Computed values

Ca-Co-Sn compound CaCo2Sn7 (I4/mmm)
functional: r²SCAN
DOS within ~0.2 eV of EF: 0.389 states/eV per atom

rock-salt ZrN (Fm-3m)
functional: LDA
DOS within ~0.2 eV of EF: 0.315 states/eV per atom
mean magnitude of the group velocity on the Fermi surface: 10.61 10⁵ m/s

copper indium germanide (Cu3In2Ge) (P6/mmm), at the lattice parameters of Ni3In2Ge
functional: OFR2
DOS within ~0.2 eV of EF: 0.368 states/eV per atom

calcium tungsten manganese phosphide (CaWMnP2) (I-4m2)
functional: LDA
DOS within ~0.2 eV of EF: 0.730 states/eV per atom
spin polarization near the Fermi level: -4.92 %
highest spin moment of any atom: 1.977 μB

Ti4GaSiC2 (P-6m2)
functional: GGA-PBEsol
DOS within ~0.2 eV of EF: 0.353 states/eV per atom
modulus of rigidity (Hill average): 123.5 GPa
E_Hill: 296.0 GPa
C11: 321.8 GPa
C12: 77.11 GPa
C13: 90.89 GPa

MnS2 (manganese disulphide) (R-3m), ultrathin sheet, 1 ML
functional: rVV10
DOS within ~0.2 eV of EF: 0.284 states/eV per atom
spin polarization near the Fermi level: -32.10 %
highest spin moment of any atom: 2.848 μB
MAE (positive for easy axis): -0.016 meV per atom
magnetocrystalline anisotropy constant times film thickness, K·t (positive for an easy axis): -0.081 mJ/m²
μ_orb of the most magnetic element: 0.001 μB

HfNbC2 (P4/mmm)
functional: r²SCAN
DOS within ~0.2 eV of EF: 0.275 states/eV per atom
mean magnitude of the group velocity on the Fermi surface: 7.659 10⁵ m/s

K3NaN4Br2 (Cm), at the lattice parameters of K3NaN4Cl2
functional: HSE06
DOS within ~0.2 eV of EF: 0.295 states/eV per atom

Ti-Au compound Ti2Au3 (P4/nmm)
functional: r²SCAN
DOS within ~0.2 eV of EF: 0.461 states/eV per atom
spin polarization near the Fermi level: 17.35 %
highest spin moment of any atom: 0.489 μB

Heusler TiCo2Al (Fm-3m), uniaxially strained by +3% along [001], zero transverse strain
functional: LDA+SOC
DOS within ~0.2 eV of EF: 0.842 states/eV per atom
highest spin moment of any atom: 0.281 μB
largest single-atom μ_orb (magnitude): 0.004 μB
experimental value: unstrained TiCo2Al (Fm-3m): ordered moment = 0.35 μB (for Co)

barium copper silicide (BaCu2Si) (Pmmn), at the lattice parameters of BaNi2Si
functional: r²SCAN
DOS within ~0.2 eV of EF: 0.332 states/eV per atom

TiSiP (P4/nmm)
functional: GGA-PBEsol
DOS within ~0.2 eV of EF: 0.353 states/eV per atom

Sc-Co-Al compound Sc2Co3Al, (10-10)-cut slab, roughly 9 angstroms thick, using the ordered phase's crystallographic axes, outermost cobalt atoms replaced by iron
functional: GGA-PBEsol
DOS within ~0.2 eV of EF: 0.965 states/eV per atom
spin polarization near the Fermi level: -8.01 %
highest spin moment of any atom: 2.365 μB

Ti-Ta-Ni-Cu compound TiTaNiCu2 (P4/nmm), -3.6% (110) biaxial strain, out-of-plane dimension fixed
functional: LDA
DOS within ~0.2 eV of EF: 0.515 states/eV per atom

titanium vanadium silicide (Ti2VSi3) (Amm2), biaxial ε∥ = -0.8%, (100) plane
functional: LDA
DOS within ~0.2 eV of EF: 0.634 states/eV per atom

Pb5Ge2Sn3 (Imm2), biaxial ε∥ = +1%, (010) plane
functional: r²SCAN
DOS within ~0.2 eV of EF: 0.202 states/eV per atom
energy relative to the unstrained structure: 1.268 meV per atom
direction-averaged in-plane stress σip (positive for tension): 0.644 GPa